Calculated properties

Calculations on hexagonal TiAs (titanium arsenide) (P63/mmc) with DFT (r2SCAN) (remark: metallic, and in good metals electrons carry most of the heat) yield a carrier thermal conductivity at 300 K according to the Wiedemann–Franz law of 20 W/m·K, a Pugh's ratio B/G of 1.61, a longitudinal wave speed cL of 6.29 km/s, a transverse speed of sound of 3.67 km/s, a Debye velocity of 4.07 km/s, a Debye temp. of 468 K and a κL,min of 1.1 W/m·K. Calculations on orthorhombic intermetallic SrScPt2Ga4 (Amm2) with DFT (r2SCAN) (remark: metallic, and in good metals electrons carry most of the heat) yield a carrier thermal conductivity at 300 K according to the Wiedemann–Franz law of 17 W/m·K, a Pugh's ratio B/G of 2.35, a longitudinal wave speed cL of 3.99 km/s, a transverse speed of sound of 2.08 km/s, a Debye velocity of 2.33 km/s, a Debye temp. of 261 K and a κL,min of 0.64 W/m·K. With DFT (r2SCAN), we obtain for ScMgPtZn (F-43m) (remark: metallic, and in good metals electrons carry most of the heat) a carrier thermal conductivity at 300 K according to the Wiedemann–Franz law of 48 W/m·K, a Pugh's ratio B/G of 2.39, a longitudinal wave speed cL of 4.53 km/s, a transverse speed of sound of 2.35 km/s, a Debye velocity of 2.63 km/s, a Debye temp. of 305 K and a κL,min of 0.78 W/m·K. Calculations on Heusler Co2MnGa with DFT (r2SCAN) (remark: metallic, and in good metals electrons carry most of the heat) yield a PBEsol Wiedemann-Franz electronic thermal conductivity κel at 300 K of 26 W/m·K, a Pugh's ratio B/G of 1.90, a longitudinal wave speed cL of 6.12 km/s, a transverse speed of sound of 3.41 km/s, a Debye velocity of 3.79 km/s, a Debye temp. of 501 K and a κL,min of 1.4 W/m·K. When it is measured, the Debye temperature is 360 K (L21 full Heusler, single crystal, calorimetric, specific heat). Calculations on A15 Mo3Si (evaluated at temperature T = 300 K) with DFT (r2SCAN) (remark: metallic, and in good metals electrons carry most of the heat; the lattice part leaves out scattering by electrons, so may be too high) yield a carrier thermal conductivity at 300 K according to the Wiedemann–Franz law of 56 W/m·K, a phonon thermal conductivity (κph) of 39 W/m·K, a monoisotopic lattice thermal conductivity of 52 W/m·K, a κph with boundary scattering for 100 nm grains of 20 W/m·K, a lattice thermal diffusivity (D_lat) of 15 mm²/s, a volumetric heat capacity at constant volume of 2.55 MJ/(m³ K) and a heat-capacity-weighted relative anharmonic linewidth (% of phonon frequency) of 0.29. In the lab, it shows a thermal conductivity of 39.7 W/(m K) (293 K, 8.6% bound Si). Calculations on Ba5Al5Sn (P-6m2) with DFT (r2SCAN) (remark: metallic, and in good metals electrons carry most of the heat) yield a carrier thermal conductivity at 300 K according to the Wiedemann–Franz law of 8.9 W/m·K, a Pugh's ratio B/G of 1.59, a longitudinal wave speed cL of 3.66 km/s, a transverse speed of sound of 2.14 km/s, a Debye velocity of 2.37 km/s, a Debye temp. of 221 K and a κL,min of 0.43 W/m·K. With DFT (r2SCAN), we obtain for tetragonal intermetallic TiCoAl2 (P4/mmm) (remark: metallic, and in good metals electrons carry most of the heat) a carrier thermal conductivity at 300 K according to the Wiedemann–Franz law of 49 W/m·K, a Pugh's ratio B/G of 1.40, a longitudinal wave speed cL of 7.18 km/s, a transverse speed of sound of 4.34 km/s, a Debye velocity of 4.80 km/s, a Debye temp. of 596 K and a κL,min of 1.5 W/m·K. With DFT (r2SCAN), we obtain for rhombohedral intermetallic YCu8In3 (R3m) (remark: metallic, and in good metals electrons carry most of the heat) a carrier thermal conductivity at 300 K according to the Wiedemann–Franz law of 49 W/m·K, a Pugh's ratio B/G of 2.23, a longitudinal wave speed cL of 4.63 km/s, a transverse speed of sound of 2.45 km/s, a Debye velocity of 2.74 km/s, a Debye temp. of 330 K and a κL,min of 0.87 W/m·K. With DFT (r2SCAN), we obtain for tetragonal intermetallic Sc3Ir2Cu (P4/mmm) (remark: metallic, and in good metals electrons carry most of the heat) a carrier thermal conductivity at 300 K according to the Wiedemann–Franz law of 58 W/m·K, a Pugh's ratio B/G of 2.08, a longitudinal wave speed cL of 4.90 km/s, a transverse speed of sound of 2.65 km/s, a Debye velocity of 2.96 km/s, a Debye temp. of 344 K and a κL,min of 0.87 W/m·K. Calculations on monoclinic Hf2Zr2C3 (hafnium zirconium carbide) (C2/m) with DFT (r2SCAN) (remark: metallic, and in good metals electrons carry most of the heat) yield a carrier thermal conductivity at 300 K according to the Wiedemann–Franz law of 31 W/m·K, a Pugh's ratio B/G of 1.34, a longitudinal wave speed cL of 6.27 km/s, a transverse speed of sound of 3.84 km/s, a Debye velocity of 4.24 km/s, a Debye temp. of 515 K and a κL,min of 1.3 W/m·K. With DFT (r2SCAN), we obtain for rhombohedral intermetallic RhIr2Al4 (R-3m) (remark: metallic, and in good metals electrons carry most of the heat) a carrier thermal conductivity at 300 K according to the Wiedemann–Franz law of 56 W/m·K, a Pugh's ratio B/G of 2.30, a longitudinal wave speed cL of 5.63 km/s, a transverse speed of sound of 2.95 km/s, a Debye velocity of 3.30 km/s, a Debye temp. of 401 K and a κL,min of 1.1 W/m·K. Calculations on monoclinic Sc5CO5 (C2/m) with DFT (r2SCAN) (remark: metallic, and in good metals electrons carry most of the heat) yield a carrier thermal conductivity at 300 K according to the Wiedemann–Franz law of 30 W/m·K, a Pugh's ratio B/G of 1.46, a longitudinal wave speed cL of 9.02 km/s, a transverse speed of sound of 5.39 km/s, a Debye velocity of 5.97 km/s, a Debye temp. of 777 K and a κL,min of 2.1 W/m·K. Calculations on orthorhombic LuCoC2 (lutetium cobalt carbide) (Amm2) with DFT (r2SCAN) (remark: metallic, and in good metals electrons carry most of the heat) yield a carrier thermal conductivity at 300 K according to the Wiedemann–Franz law of 17 W/m·K, a Pugh's ratio B/G of 1.75, a longitudinal wave speed cL of 5.92 km/s, a transverse speed of sound of 3.37 km/s, a Debye velocity of 3.75 km/s, a Debye temp. of 498 K and a κL,min of 1.4 W/m·K. Experimentally, LuCoC2 (Amm2) has a Debye temperature of 444 K (orthorhombic CeNiC2-type, calorimetric, low temperature specific heat). Calculations on orthorhombic Ag3Sn with DFT (r2SCAN) (remark: metallic, and in good metals electrons carry most of the heat) yield a carrier thermal conductivity at 300 K according to the Wiedemann–Franz law of 76 W/m·K, a Pugh's ratio B/G of 3.40, a longitudinal wave speed cL of 3.57 km/s, a transverse speed of sound of 1.64 km/s, a Debye velocity of 1.85 km/s, a Debye temp. of 207 K and a κL,min of 0.54 W/m·K. Calculations on tetragonal Sr3Fe2O7 (strontium iron oxide) (I4/mmm) with r2SCAN+U (remark: metallic, and in good metals electrons carry most of the heat) yield a PBEsol Wiedemann-Franz electronic thermal conductivity κel at 300 K of 16 W/m·K, a Pugh's ratio B/G of 1.72, a longitudinal wave speed cL of 6.75 km/s, a transverse speed of sound of 3.86 km/s, a Debye velocity of 4.29 km/s, a Debye temp. of 552 K and a κL,min of 1.5 W/m·K. Calculations on hexagonal intermetallic TaRu3 (P-6m2) (evaluated at temperature T = 300 K) with DFT (r2SCAN) (remark: metallic, and in good metals electrons carry most of the heat; the lattice part leaves out scattering by electrons, so may be too high) yield a carrier thermal conductivity at 300 K according to the Wiedemann–Franz law of 32 W/m·K, a phonon thermal conductivity (κph) of 13 W/m·K, a monoisotopic lattice thermal conductivity of 14 W/m·K, a κph with boundary scattering for 100 nm grains of 10 W/m·K, a lattice thermal diffusivity (D_lat) of 4.8 mm²/s, a volumetric heat capacity at constant volume of 2.68 MJ/(m³ K) and a heat-capacity-weighted relative anharmonic linewidth (% of phonon frequency) of 0.76. Calculations on tetragonal HfNi2Si2 (hafnium nickel silicide) (I4/mmm) with DFT (r2SCAN) (remark: metallic, and in good metals electrons carry most of the heat) yield a carrier thermal conductivity at 300 K according to the Wiedemann–Franz law of 61 W/m·K, a Pugh's ratio B/G of 2.21, a longitudinal wave speed cL of 5.90 km/s, a transverse speed of sound of 3.13 km/s, a Debye velocity of 3.50 km/s, a Debye temp. of 440 K and a κL,min of 1.2 W/m·K. With DFT (r2SCAN), we obtain for hexagonal intermetallic LuCuIn (P-62m) (remark: metallic, and in good metals electrons carry most of the heat) a carrier thermal conductivity at 300 K according to the Wiedemann–Franz law of 34 W/m·K, a Pugh's ratio B/G of 1.87, a longitudinal wave speed cL of 3.95 km/s, a transverse speed of sound of 2.20 km/s, a Debye velocity of 2.45 km/s, a Debye temp. of 270 K and a κL,min of 0.63 W/m·K. With DFT (r2SCAN), we obtain for orthorhombic Mo2C (evaluated at temperature T = 300 K) (remark: metallic, and in good metals electrons carry most of the heat; the lattice part leaves out scattering by electrons, so may be too high) a carrier thermal conductivity at 300 K according to the Wiedemann–Franz law of 22 W/m·K, a phonon thermal conductivity along the a axis of 20 W/m·K, a lattice thermal conductivity along the b axis of 21 W/m·K and a lattice thermal conductivity κl in the c direction of 23 W/m·K. In the lab, Mo2C (hexagonal, P63/mmc) shows a thermal conductivity of 22 W/(m K). In the lab, Mo2C (phase not stated) shows a thermal conductivity of 21.5 W/(m K). Calculations on tetragonal intermetallic Ti2Ag (I4/mmm) (evaluated at temperature T = 300 K) with DFT (r2SCAN) (remark: metallic, and in good metals electrons carry most of the heat; the lattice part leaves out scattering by electrons, so may be too high) yield a carrier thermal conductivity at 300 K according to the Wiedemann–Franz law of 33 W/m·K, a phonon thermal conductivity (κph) of 9.6 W/m·K, a monoisotopic lattice thermal conductivity of 9.8 W/m·K, a κph with boundary scattering for 100 nm grains of 7.2 W/m·K, a lattice thermal diffusivity (D_lat) of 4.3 mm²/s, a volumetric heat capacity at constant volume of 2.26 MJ/(m³ K) and a heat-capacity-weighted relative anharmonic linewidth (% of phonon frequency) of 1.3. With DFT (r2SCAN), we obtain for orthorhombic SrIr2B2 (strontium iridium boride) (Fddd) (remark: metallic, and in good metals electrons carry most of the heat) a carrier thermal conductivity at 300 K according to the Wiedemann–Franz law of 21 W/m·K, a Pugh's ratio B/G of 2.45, a longitudinal wave speed cL of 5.06 km/s, a transverse speed of sound of 2.60 km/s, a Debye velocity of 2.91 km/s, a Debye temp. of 350 K and a κL,min of 0.93 W/m·K. Calculations on Li2PtAl (F-43m) with DFT (r2SCAN) (remark: metallic, and in good metals electrons carry most of the heat) yield a carrier thermal conductivity at 300 K according to the Wiedemann–Franz law of 100 W/m·K, a Pugh's ratio B/G of 2.26, a longitudinal wave speed cL of 4.49 km/s, a transverse speed of sound of 2.37 km/s, a Debye velocity of 2.65 km/s, a Debye temp. of 331 K and a κL,min of 0.90 W/m·K. Calculations on rhombohedral intermetallic Ca2RhPt3 (R-3m) with DFT (r2SCAN) (remark: metallic, and in good metals electrons carry most of the heat) yield a carrier thermal conductivity at 300 K according to the Wiedemann–Franz law of 48 W/m·K, a Pugh's ratio B/G of 2.10, a longitudinal wave speed cL of 4.56 km/s, a transverse speed of sound of 2.46 km/s, a Debye velocity of 2.75 km/s, a Debye temp. of 310 K and a κL,min of 0.76 W/m·K. Calculations on trigonal BaLaPd2As2 (barium lanthanum palladium arsenide) (P-3m1) with DFT (r2SCAN) (remark: metallic, and in good metals electrons carry most of the heat) yield a carrier thermal conductivity at 300 K according to the Wiedemann–Franz law of 29 W/m·K, a Pugh's ratio B/G of 2.29, a longitudinal wave speed cL of 4.15 km/s, a transverse speed of sound of 2.18 km/s, a Debye velocity of 2.44 km/s, a Debye temp. of 250 K and a κL,min of 0.56 W/m·K. With DFT (r2SCAN), we obtain for orthorhombic MnTh2N3 (manganese thorium nitride) (Immm) (remark: metallic, and in good metals electrons carry most of the heat) a PBEsol Wiedemann-Franz electronic thermal conductivity κel at 300 K of 16 W/m·K, a Pugh's ratio B/G of 1.83, a longitudinal wave speed cL of 5.70 km/s, a transverse speed of sound of 3.21 km/s, a Debye velocity of 3.57 km/s, a Debye temp. of 436 K and a κL,min of 1.1 W/m·K. With r2SCAN+rVV10, we obtain for CdSb2 (P-3m1) (remark: metallic, and in good metals electrons carry most of the heat) a r²SCAN Wiedemann-Franz electronic thermal conductivity κel at 300 K of 28 W/m·K, a Pugh's ratio B/G of 2.33, a longitudinal wave speed cL of 3.29 km/s, a transverse speed of sound of 1.72 km/s, a Debye velocity of 1.92 km/s, a Debye temp. of 189 K and a κL,min of 0.41 W/m·K. With DFT (r2SCAN), we obtain for cubic intermetallic HfNi4Cu (F-43m) (remark: metallic, and in good metals electrons carry most of the heat) a carrier thermal conductivity at 300 K according to the Wiedemann–Franz law of 55 W/m·K, a Pugh's ratio B/G of 2.15, a longitudinal wave speed cL of 5.51 km/s, a transverse speed of sound of 2.95 km/s, a Debye velocity of 3.30 km/s, a Debye temp. of 426 K and a κL,min of 1.2 W/m·K.